Computed values

compound	space group	case	experiment	functional	remark	result
MgHg2SSe2	P3m1, #156	-	-	PET-OMat-S (machine-learned potential)	-	ΔH_f -0.41 eV atom⁻¹
lanthanum aluminum hydride LaAlH6	R-3m, #166	-	-	r²SCAN	-	energy spacing of the two uppermost valence bands 0.30 eV
intermetallic CaCuGaAl2	I4mm, #107	-	-	PET-OMat-S (machine-learned potential)	-	volume per atom 18.8 Å³/atom
intermetallic LuPt2Be	Cmcm, #63	-	-	r²SCAN	-	ΔH_f -1.10 eV atom⁻¹
Li6Zr6HCl18	P1, #1	-	-	r²SCAN	-	ΔE_hull 8 meV atom⁻¹; cohesive energy 4.18 eV atom⁻¹; theoretical density 3.10 g cm⁻³
Pd8PtTe2	C2/m	-	-	r²SCAN	-	volume per atom 16.7 Å³/atom
danburite (CaSi2B2O8)	-	-	bulk modulus = 113.6 GPa (danburite, single crystal, isothermal, K' fixed at 4, single-crystal X-ray diffraction)	r²SCAN	-	frequency-pressure slope of the highest phonon mode 5.7 cm-1/GPa; Gruneisen parameter of the highest phonon mode 0.53; lowest Grüneisen parameter among modes from 50 cm-1 upward -1.5; K 109 GPa
indium gallium aluminum antimonide InGa5AlSb7	Cm, #8	pair in the close arrangement	-	r²SCAN	-	pair interaction energy (negative = attractive) -0.022 eV
intermetallic MoPd2Ag	P4/mmm, #123	-	-	r²SCAN	-	bare Drude plasma energy 6.16 eV; unscreened plasma energy (minimum over polarisation directions) 5.14 eV; energy of the lowest plasmon mode 9.40 eV; plasmonic figure of merit −ε′/ε″ at 633 nm 0.06; solar absorptance α_s (opaque) 33 %; visible transmittance T_vis at a film thickness of 10 nm 18 %
aluminum bismuth selenide AlBiSe	Cmc21, #36	-	-	r²SCAN	-	volume per atom 29.7 Å³/atom
barium platinum arsenide BaPt2As	I-42d, #122	-	-	HSE	-	volume per atom 27.7 Å³/atom
zinc telluride ZnTe	P6422, #181	electrons	-	r2SCAN with spin–orbit coupling	The undoped crystal's own electrons and holes change the coefficient by 10 μV/K or more up to 10¹⁸ per cm³ at 900 K, and the second set's often at heavier doping and lower temperature too. Those values hang on the gap, and on giving electrons and holes the same relaxation time. r2SCAN usually makes a gap too narrow. HSE06 gives these bands a gap of 1.28 eV	largest ratio of power factor to scattering time at 300 K 6.1 ×10¹⁰ W/(m K² s); largest ratio of power factor to scattering time at 600 K 25 ×10¹⁰ W/(m K² s); largest ratio of power factor to scattering time at 900 K 51 ×10¹⁰ W/(m K² s)
rock-salt SrS	Fm-3m	-	-	r2SCAN+rVV10 shifted to the HSE06 gap	-	photon energy at which the direct absorption coefficient reaches 10 μm⁻¹ 4.10 eV; absorption coefficient at 589 nm from direct transitions 0.00 per μm; ideal solar cell efficiency η (thickness L = 0.5 μm, direct absorption) 0.0 %
K3NaZr2O6	C2/m	-	-	r²SCAN	-	V_zz(Na) 0.93 ×10²¹ V/m²; Na-site field-gradient asymmetry parameter 0.24; magnitude of C_Q(Na) 2.34 MHz; max. NQR freq. (Na) 1.18 MHz; V_zz(Zr) 4.07 ×10²¹ V/m²; Zr-site field-gradient asymmetry parameter 0.07
theta-Al2O3	C2/m, #12	pair made of a fluorine dopant on an oxygen site and a hafnium dopant on an aluminum site	-	HSE	-	total magnetic moment in charge state +2 0 Bohr magnetons; total magnetic moment in charge state 0 0 Bohr magnetons; total magnetic moment in charge state -1 1 Bohr magnetons; total magnetic moment in charge state -2 0 Bohr magnetons
zinc beryllium selenide ZnBe3Se4	P-43m, #215	zinc on the selenium site, at the allowed chemical potentials that minimize its formation energy	-	r2SCAN with HSE06 band edges	-	formation energy in the +2 charge state with the Fermi level at the valence band maximum 0.17 eV; formation energy in the +1 charge state with the Fermi level at the valence band maximum 1.53 eV; formation energy in the 0 charge state with the Fermi level at the valence band maximum 3.61 eV; formation energy in the -1 charge state with the Fermi level at the valence band maximum 5.98 eV; formation energy in the -2 charge state with the Fermi level at the valence band maximum 9.45 eV; formation energy in the -3 charge state with the Fermi level at the valence band maximum 13.97 eV
scheelite-type KIO4	-	-	-	r²SCAN	-	mean K on-site force constant 39 N/m; mean I on-site force constant 989 N/m; mean O on-site force constant 236 N/m
Zr4O2SbS	P-6m2, #187	-	-	GGA-PBEsol	doubtful: the average over energy may be far from the value at the Fermi level itself, and can even change the other way	DOS within ~0.2 eV of E_F 0.481 states/eV per atom
TiRh3	Pm-3m	-1.5% uniaxial strain along [111]	unstrained TiRh3 (Pm-3m): volume = 13.96 Å³/atom (diffraction)	GGA-PBEsol	-	volume per atom 13.6 Å³/atom
copper zirconium telluride Cu2ZrTe3	Imm2, #44	-	-	r²SCAN	-	electron effective mass m* 0.90 m_0
copper gallium fluoride CuGaF6	R-3, #148	absolute temperature 600 K	-	r²SCAN	-	median mean free path (MFP) of heat-conducting phonons 14 nm; median group velocity of heat-carrying phonons 3.4 km s⁻¹; median τ_ph (heat carriers) 3.8 ps
RbCuI2Cl6	P-1, #2	-	-	r2SCAN+rVV10	-	magnitude of C_Q(Cu) 71.7 MHz; max. NQR freq. (Cu) 36.1 MHz; V_zz(I) 171 ×10²¹ V/m²; I-site field-gradient asymmetry parameter 0.22; magnitude of C_Q(I) 2843 MHz; max. NQR freq. (I) 845 MHz
Zn4P6N12S	I-43m, #217	sulfur on the zinc site	-	HSE	-	transition level ε(+3/+2) measured from the VBM 0.07 eV; transition level ε(+3/+2) measured down from the CBM 5.76 eV; transition level ε(+2/+1) measured from the VBM 0.95 eV; transition level ε(+2/+1) measured down from the CBM 4.88 eV; transition level ε(+1/0) measured from the VBM 1.48 eV; transition level ε(+1/0) measured down from the CBM 4.35 eV
intermetallic YPd4In6	I-42m, #121	-	-	r²SCAN	-	ε_2 at 0.5 eV excluding the intraband (Drude) term 37; ε_2 at 0.75 eV excluding the intraband (Drude) term 36; ε_2 at 1 eV excluding the intraband (Drude) term 41; ε_2 at 1.25 eV excluding the intraband (Drude) term 28; ε_2 at 1.5 eV excluding the intraband (Drude) term 18; ε_2 at 2 eV excluding the intraband (Drude) term 25